DFT results

[r²SCAN+rVV10] 1L-MoSSe (S side down) contacted by As(01-12): energy per unit area to separate the interface into unrelaxed slabs = 0.384 J/m2, vertical separation d_z at the interface = 3.181 Å, work function Φ of the contact = 4.512 eV, change in E_vac after adding the 2D layer = -0.531 eV
[DFT-r2SCAN] beta-K3AlF6: formation energy = -3.44 eV/atom; vs experiment: K3AlF6 (I41/a): formation enthalpy = -3.45 eV/atom (298 K, thermochemical tables)
[DFT-r2SCAN] monoclinic intermetallic CaZn3Ga2 (space group #12): D(E_F) = 0.28 per eV per atom
[DFT-PBEsol] NaAsCO (space group R-3): K_0 = 29 GPa
[r²SCAN+U] monoclinic lithium copper iron oxide Li2CuFeO4 (space group #10): calculated band-gap energy = 0.65 eV
[DFT-r2SCAN] Na4In3AlSe8 (space group R-3m): volume = 23.4 Å^3/atom
[PET-OMAD-S (machine-learned potential)] monoclinic intermetallic Nb5Ru (space group #12): arithmetic mean of the Voigt and Reuss shear moduli = 53.39 GPa, Hill Young's modulus E_H = 145.5 GPa, largest normal-mode wavenumber at the simulation cell's Brillouin-zone center = 222.0 cm-1, ν_VRH = 0.362, polycrystalline longitudinal sound velocity = 5.150 km s⁻¹, transverse elastic wave velocity in the polycrystal = 2.394 km s⁻¹
[r²SCAN+U+rVV10] trigonal potassium manganese tin bromide KMn2SnBr8 (space group #147): magnetic moment per atom = 0.75 μ_B/atom
[r²SCAN+rVV10] trigonal lithium manganese oxide Li14Mn2O9 (space group #147), (0001) biaxial strain, ε = +2%: magnetic moment per atom = 0.40 μ_B/atom
[r²SCAN + spin-orbit coupling] tetragonal sodium manganese hydride Na3MnH8 (space group #121): spin splitting ΔE_VB = 0.00 meV, conduction band spin-splitting energy = 0.00 meV
[r²SCAN+rVV10] rhombohedral Ru3S5F2 (space group #148) (remark: the magnetic order is undecided): magnetic moment per atom = 0.07 μ_B/atom
[DFT-PBEsol] trigonal RaP2O6 (space group #162): lowest zone-center optical phonon frequency (negative if imaginary) = 89.54 cm-1, ⟨ε_∞⟩ = 3.335, mean long-wavelength refractive index = 1.826, double refraction (n_e − n_o) = 0.007